{"formula": "La3Pd4Sn6", "sg": "Pnma", "xc": "r²SCAN", "Sn 5s electron count per atom (filled states)": 1.4, "centroid of the occupied Sn 5s PDOS (EF = 0) [eV]": -7.50, "Sn 5p electron count per atom (filled states)": 2.7, "centroid of the occupied Sn 5p PDOS (EF = 0) [eV]": -2.73}
{"formula": "Ir3La", "sg": "No. 166", "xc": "optB88-vdW", "enthalpy of formation [eV/atom]": -0.59}
{"formula": "CaSnB2O6", "sg": "No. 148", "case": "N atom occupying an O lattice site (N(O))", "xc": "r²SCAN with HSE06 band edges", "ZPL energy for hole capture by the -1 charge state [eV]": 3.18, "lattice reorganization energy λ (h⁺ capture, initial q = -1) [eV]": 1.19, "average phonon energy for hole capture in charge state -1 [meV]": 87, "S (Huang–Rhys, lower bound) for h⁺ capture at q = -1": 13.7, "classical barrier for nonradiative hole capture in charge state -1 [eV]": 0.83, "luminescence peak if a centre of charge -1 captures a hole radiatively [eV]": 1.99}
{"formula": "corundum-type Ga2O3", "xc": "r²SCAN", "K0 [GPa]": 235, "experiment": "bulk modulus = 220 GPa (powder, synchrotron X-ray diffraction in a diamond-anvil cell)"}
{"formula": "RuNiSbO6", "sg": "No. 163", "xc": "r²SCAN+U", "rms atomic displacement of nickel per Cartesian direction at 0 K [Å]": 0.041, "rms atomic displacement of ruthenium per Cartesian direction at 0 K [Å]": 0.030, "rms atomic displacement of antimony per Cartesian direction at 0 K [Å]": 0.030, "rms atomic displacement of oxygen per Cartesian direction at 0 K [Å]": 0.052}
{"formula": "Nb2Fe", "sg": "I4/mmm", "xc": "GGA-PBEsol", "maximum local magnetic moment [Bohr magnetons]": 1.10, "μ_0M_s [T]": 0.18, "abs((N_↑ − N_↓)/(N_↑ + N_↓)) at EF [%]": 30, "energy gain of the FM state over the most stable alternative spin configuration [meV per magnetic atom]": 10}
{"formula": "Ti2CSb", "sg": "No. 194", "xc": "GGA-PBEsol", "min. optical phonon freq. at Γ (imag. as negative) [cm⁻¹]": 80.28}
{"formula": "VBiSrO5", "sg": "No. 2", "case": "electron carriers", "xc": "r²SCAN with spin–orbit coupling", "max. power factor/τ (T = 300 K) [×10¹⁰ W/(m K² s)]": 11, "max. power factor/τ (T = 600 K) [×10¹⁰ W/(m K² s)]": 16, "max. power factor/τ (T = 900 K) [×10¹⁰ W/(m K² s)]": 15}
{"formula": "BiYSr2O6", "sg": "No. 148", "xc": "HSE06", "calculated electronic band gap [eV]": 3.97}
{"formula": "Cu2ZnSiS4(010)/LiI(111) interface", "xc": "r²SCAN+rVV10", "W_sep [J m-2]": 0.342, "closest atomic contact across the interface [Å]": 2.48, "dipole potential step across the interface [eV]": 0.425}
{"formula": "ZnCaGe", "sg": "No. 194", "xc": "optB88-vdW", "enthalpy of formation [eV/atom]": -0.60}
{"formula": "Ti4Rb2O9", "sg": "No. 12", "xc": "r²SCAN", "electron effective mass [m₀]": 2.90}
{"formula": "VNaK2F6", "sg": "No. 166", "xc": "r²SCAN+U", "width of the fully spin-polarized energy window below the VBM [eV]": 3.53, "CBM offset between the two spin channels [eV]": 1.24}
{"formula": "Al2ZnAg", "sg": "No. 99", "xc": "r²SCAN", "Ag 4d PDOS at EF (states/eV/Ag atom)": 0.059, "Zn 3d PDOS at EF (states/eV/Zn atom)": 0.009, "Al 3p PDOS at EF (states/eV/Al atom)": 0.29}
{"formula": "TaCuBa2O6", "sg": "No. 225", "xc": "r²SCAN", "cell volume per atom [Å³ per atom]": 13.1}
{"formula": "InAuBa2", "sg": "No. 123", "xc": "r²SCAN", "resistivity × MFP, worst axis [×10⁻¹⁶ Ω m²]": 47.3}
{"formula": "MgV2O10P2", "sg": "No. 14", "xc": "r²SCAN+U and HSE06", "ε∞": 3.37, "ε0 − ε∞": 5.29, "optical index n": 1.84, "optical anisotropy Δn": 0.181, "reflectance R (hν < Eg)": 0.087, "electronic polarizability [Å³ per formula unit]": 18.0}
{"formula": "defect stannite Ga2ZnSe4", "xc": "r²SCAN", "K/G": 1.67, "longitudinal acoustic velocity [km s⁻¹]": 4.02, "transverse acoustic velocity [km s⁻¹]": 2.32, "average sound velocity [km s⁻¹]": 2.57, "Debye temp. [K]": 266, "minimal lattice thermal conductivity (k_min) [W/m·K]": 0.58}
{"formula": "ZnRu2Sc3", "sg": "No. 164", "xc": "r²SCAN", "interband ε2 averaged over 800–2500 nm": 44}
{"formula": "Al2Pd2Ce", "sg": "No. 129", "xc": "r²SCAN", "density [g/cm^3]": 7.01}
{"formula": "rhombohedral NbKO3", "sg": "No. 160", "case": "[11-20] axis strained uniaxially by +3%", "xc": "r²SCAN", "strain energy Es [meV/atom]": 4.279, "stress along the uniaxial loading direction (positive for tension) [GPa]": 4.302}
{"formula": "HgCdTe2", "sg": "Cm", "xc": "r²SCAN+rVV10", "electron effective mass [m₀]": 0.04}
{"formula": "Cu2La2AsO2Se", "sg": "No. 99", "xc": "r²SCAN", "La 5d electron count per atom (filled states)": 1.3, "centroid of the occupied La 5d PDOS (EF = 0) [eV]": -3.89, "La 4f electron count per atom (filled states)": 0.2, "centroid of the occupied La 4f PDOS (EF = 0) [eV]": -2.92, "Cu 3d electron count per atom (filled states)": 9.7, "centroid of the occupied Cu 3d PDOS (EF = 0) [eV]": -2.59}
{"formula": "GaAgKF6", "sg": "No. 5", "xc": "r²SCAN", "magnetization M [μB per atom]": 0.11}